{"formula": "La4Os6O19 (La4Re6O19 type, I23, Z = 2, X-ray diffraction)", "source": "measured", "volume of the conventional unit cell": "741.2 Å³, or 12.78 Å³ per atom"}
{"formula": "HfSi (Pnma, Z = 4, diffraction)", "source": "measured", "volume of the conventional unit cell": "135.7 Å³, or 16.97 Å³ per atom"}
{"formula": "Ag2HgO2 (P43212, Z = 4, diffraction)", "source": "measured", "volume of the conventional unit cell": "321 Å³, or 16.05 Å³ per atom"}
{"formula": "CdAs2O6 (P-31m, Z = 1, 293 K, diffraction)", "source": "measured", "volume of the conventional unit cell": "98.18 Å³, or 10.91 Å³ per atom"}
{"formula": "Gd3Os4Ge13 (Pr3Rh4Sn13 type, Pm-3n, Z = 2)", "source": "measured", "volume of the conventional unit cell": "734.8 Å³, or 18.37 Å³ per atom"}
{"formula": "LiCd (cubic, Fd-3m, Z = 8)", "source": "measured", "volume of the conventional unit cell": "301.2 Å³, or 18.82 Å³ per atom"}
{"formula": "ZnGeP2 (chalcopyrite, I-42d, 16 atoms per cell)", "source": "measured", "volume of the conventional unit cell": "321.7 Å³, or 20.11 Å³ per atom"}
{"formula": "La3Se4 (Th3P4 type, I-43d, 28 atoms per cell)", "source": "measured", "volume of the conventional unit cell": "740.7 Å³, or 26.45 Å³ per atom"}
{"formula": "UCo2 (Fd-3m, Z = 8, experimental value quoted from earlier work)", "source": "measured", "volume of the conventional unit cell": "341.8 Å³, or 14.24 Å³ per atom"}
{"formula": "CdSiAs2 (I-42d, 16 atoms per cell)", "source": "measured", "volume of the conventional unit cell": "376.2 Å³, or 23.51 Å³ per atom"}
{"formula": "K2MnF6 (P63mc, Z = 2)", "source": "measured", "volume of the conventional unit cell": "260.3 Å³, or 14.46 Å³ per atom"}
{"formula": "Bi2S3 (Pnma, 20 atoms per cell, diffraction)", "source": "measured", "volume of the conventional unit cell": "507.2 Å³, or 25.36 Å³ per atom"}
{"formula": "H2C2IF3 (I41/a, 128 atoms per cell, 100 K, diffraction)", "source": "measured", "volume of the conventional unit cell": "1937 Å³, or 15.14 Å³ per atom"}
{"formula": "Rb2LiFeF6 (elpasolite, Fm-3m, 40 atoms per cell, metastable high-pressure phase, diffraction)", "source": "measured", "volume of the conventional unit cell": "560.3 Å³, or 14.01 Å³ per atom"}
{"formula": "Sc3Ir5B2 (P4/mbm, 20 atoms per cell, X-ray diffraction)", "source": "measured", "volume of the conventional unit cell": "276.6 Å³, or 13.83 Å³ per atom"}
{"formula": "CsSb (P21/c, Z = 16, diffraction)", "source": "measured", "volume of the conventional unit cell": "1463 Å³, or 45.71 Å³ per atom"}